According to DFT (PBEsol), Zn3S2Se (Pmn2_1, No. 31) has a volume of 20 Å³ per atom.

At the r2SCAN+rVV10 level, calcium scandate (Pnma, No. 62) shows a volume of 12 Å³ per atom. When it is measured, the volume is 11.80 Å³/atom (diffraction).

According to r2SCAN meta-GGA, ordered Ga0.25Al0.75As (Amm2, No. 38) has a volume of 23 Å³ per atom.

According to r2SCAN+rVV10, Mo2Sb3P2 (P3m1, No. 156) has a volume of 21 Å³ per atom.